DFT results

Co₂NbSi₂Ta (P-4m2)
functional: DFT-PBEsol
volume per atom: 14.4 Å3/atom

AuGa₂Zr₂ (C2/m)
functional: DFT (r2SCAN)
volume per atom: 18.7 Å3/atom

CuGaMn (P-62m)
functional: PET-OMat-S (machine-learned potential)
volume per atom: 13.5 Å3/atom

Be₂N₃P (Cmc2₁), +1.5% [001] uniaxial strain
functional: DFT-PBEsol
volume per atom: 7.9 Å3/atom

O₃Sr₄ (R-3m), pressurized to 4 GPa
functional: PET-OMAD-S (machine-learned potential)
volume per atom: 19.5 Å3/atom

O₆Pb₄Ti (Cc)
functional: DFT (r2SCAN)
volume per atom: 19.0 Å3/atom

CoEu₂O₂S₂Zn (P3m1)
functional: DFT (r2SCAN)
volume per atom: 17.8 Å3/atom

Mg3GeI8 (R-3m)
functional: r²SCAN+rVV10
volume per atom: 34.8 Å3/atom

C₁₀H₆AgNO₂ (C2/c)
functional: r²SCAN+rVV10
volume per atom: 10.0 Å3/atom

Cs₄NpO₅ (I4)
functional: r²SCAN+U
volume per atom: 24.1 Å3/atom

Mo2Ge3 (P-4c2)
functional: DFT (r2SCAN)
volume per atom: 16.7 Å3/atom

Ti4AuSi4 (C2/m)
functional: DFT (r2SCAN)
volume per atom: 15.2 Å3/atom

GaPbPt₁₀ (Pmmm)
functional: DFT-PBEsol
volume per atom: 15.5 Å3/atom

LiAlI₄ (lithium tetraiodoaluminate) (I-4), under biaxial strain of -0.5% in the (100) plane
functional: DFT (r2SCAN)
volume per atom: 41.1 Å3/atom

FeNi₃ (Pmmn), under biaxial strain of -3% in the (001) plane
functional: EAM (force field)
volume per atom: 10.8 Å3/atom
experimental value: unstrained FeNi3 (Pm-3m): volume = 11.14 Å³/atom (diffraction)

Al₃Be₁₄Mn₂ (P-6m2)
functional: DFT (r2SCAN)
volume per atom: 9.2 Å3/atom

CoGeZr (P-62m)
functional: DFT (r2SCAN)
volume per atom: 15.7 Å3/atom

In₄La₅Pt₂ (Pbam)
functional: DFT (r2SCAN)
volume per atom: 27.9 Å3/atom

Br₆Cs₃In (P4₂/m)
functional: r²SCAN+rVV10
volume per atom: 36.5 Å3/atom

HfMnNiZn2Ge4 (Pmm2)
functional: DFT (r2SCAN)
volume per atom: 17.5 Å3/atom

In₂O₃ (indium(III) oxide) (C2/m)
functional: MACE-MPA-0 (machine-learned potential)
volume per atom: 13.7 Å3/atom
experimental value: In2O3 (R-3c): volume = 12.61 Å³/atom (diffraction)

LaS₄Y₃ (Cmmm)
functional: DFT (r2SCAN)
volume per atom: 22.2 Å3/atom

AuFe₃Pd₄ (P4/mmm)
functional: DFT (r2SCAN)
volume per atom: 14.4 Å3/atom

CoPd₂ (C2/m), AFM, alternating (010) planes
functional: DFT-PBEsol
volume per atom: 13.5 Å3/atom